rhombohedral Bi2Te3 (space group R-3m), electrons
functional: HSE06 with spin–orbit coupling
Seebeck coefficient at 600 K (doping 1e+19 per cm³): -71 μV/K
Seebeck coefficient at 600 K (doping 1e+20 per cm³): -87 μV/K

CaAuScTe$_3$ (space group Cmcm)
functional: r2SCAN+rVV10
electron mass (along a): 0.33 m_e
electron mass (along c): 3.3 m_e
electron mass (along b): 3.4 m_e

Sr$_2$AuBiO$_6$ (space group C2/m)
functional: MACE-MPA-0+D3(BJ) (machine-learned potential)
energy of formation: -1.8 eV per atom

aluminum niobate (AlNbO$_4$) (space group P2/c)
functional: SCAN
remark: doubtful: it includes the strain energy of another functional's geometry
energy of formation: -3.2 eV per atom

lithium indium diphosphate (LiInP$_2$O$_7$) (space group P2$_1$), magnesium-for-lithium substitution, site fraction 1/6
functional: DFT-PBEsol
remark: doubtful: the cell isn't fully relaxed
substitution energy: 1.2 eV

AgNb$_2$S$_4$ (space group P3m1)
functional: r2SCAN+rVV10
mean Bader charge (Ag): 0.42 e
mean Bader charge (Nb): 1.64 e
mean Bader charge (S): -0.92 e

Y$_2$Co$_3$Al$_9$ (space group Cmcm)
functional: DFT-r2SCAN
shear modulus: 84.6 GPa
Young's modulus: 206 GPa
Poisson ratio: 0.21
density: 4.57 g/cm³
hydrostatic bulk modulus: 119 GPa
universal anisotropy index: 0.08

Hg3(PO4)Cl (space group P213)
functional: DFT-HSE06
computed band gap: 3.6 eV

Li4Ca2MgSi2N6 (space group C2/m), Al on Si's site
functional: r2SCAN with HSE06 band edges
remark: further charges may be stable
emission width at 300 K (electron capture at charge 0): 0.59 eV

Zn$_3$Te$_2$Se (space group Cc)
functional: r2SCAN and r2SCAN+rVV10
largest Pockels coefficient: 3.68 pm/V
largest n3r: 74.6 pm/V
largest n3r over the permittivity along the field: 7.35 pm/V

Y$_4$SiTe$_3$ (space group Cmmm)
functional: r2SCAN+rVV10
reflectance (450 nm): 26 %
reflectance (550 nm): 31 %
reflectance (633 nm): 32 %
reflectance (650 nm): 31 %

Na2PdO2 (space group Immm), Mg on Na's site
functional: r2SCAN with HSE06 band edges
remark: further charges may be stable
zero phonon line (hole capture at charge 0): 2.00 eV
relaxation energy (hole capture at charge 0): 0.85 eV
mean phonon energy (hole capture at charge 0): 55 meV
lower bound on the Huang Rhys factor (hole capture at charge 0): 15.6
classical barrier to nonradiative capture (hole capture at charge 0): 0.39 eV
emission peak if radiative (hole capture at charge 0): 1.15 eV

silica (SiO$_2$) (space group Ibam)
functional: DFT-r2SCAN
computed band gap: 6.4 eV
experiment: SiO2 (amorphous, fused silica): band gap 9.0 eV (298 K)

SnBi$_2$As$_3$ (space group I4/mmm)
functional: r2SCAN+rVV10
states at the Fermi level per eV per atom of its element (Sn 5s): 0.27
states at the Fermi level per eV per atom of its element (Sn 5p): 0.20
states at the Fermi level per eV per atom of its element (Bi 6s): 0.033
states at the Fermi level per eV per atom of its element (Bi 6p): 0.23
states at the Fermi level per eV per atom of its element (As 4s): 0.025
states at the Fermi level per eV per atom of its element (As 4p): 0.39

YRh$_5$/GaN(000-1) interface
functional: r2SCAN with HSE06 band edges
remark: this method failed its lab check
electron barrier: 0.88 eV
hole barrier: 2.27 eV

cesium tetrathiotungstate (Cs$_2$WS$_4$) (space group Pnma), (100) slab, CsS$_2$-terminated, with S, half a plane of W and CsS beneath
functional: r2SCAN+rVV10
filled surface states above valence top: 0.51 eV
tensile surface stress averaged over directions: 0.1 N/m

NiAl (space group Pmmn)
functional: DFT-r2SCAN
volume: 12 Å³ per atom
experiment: NiAl (Pm-3m): volume 11.96 Å³/atom (diffraction)

Bi$_3$GaO$_6$ (space group Cmc2$_1$)
functional: DFT-r2SCAN
energy of formation: -1.4 eV per atom

C20H18F4N2NiO6 (space group P-1)
functional: r2SCAN+rVV10
field gradient Vzz (N): -6.79 ×10²¹ V/m²
field gradient's asymmetry (N): 0.23
quadrupole coupling size (N): 3.35 MHz
highest NQR line (N): 2.71 MHz
field gradient Vzz (Ni): -3.03 ×10²¹ V/m²
field gradient's asymmetry (Ni): 0.23

Sr2Cu3Ga2 (space group C2/m)
functional: DFT-r2SCAN
resistivity times mean free path along worst axis: 38.2 ×10⁻¹⁶ Ω m²

melt-quenched amorphous Sn–Zn–In–O (15.2 at.% Sn, 14.8 at.% Zn, 10 at.% In and 60.1 at.% O)
functional: DFT-r2SCAN
remark: a learned potential made the glass
static dielectric constant: 14.924

KIF$_2$ (space group R-3m)
functional: DFT-r2SCAN
nearest neighbours (I–F): 2.11 Å
nearest neighbours (K–F): 2.72 Å

Mn$_4$Fe$_2$Ga$_3$ (space group C2/m)
functional: DFT-r2SCAN
net moment: 0.6 μB per atom

MgCd$_3$Te$_4$ (space group P-43m), neutral vacancy on the cadmium sublattice, under cadmium-rich conditions
functional: r2SCAN+rVV10
unrelaxed formation energy: 3.37 eV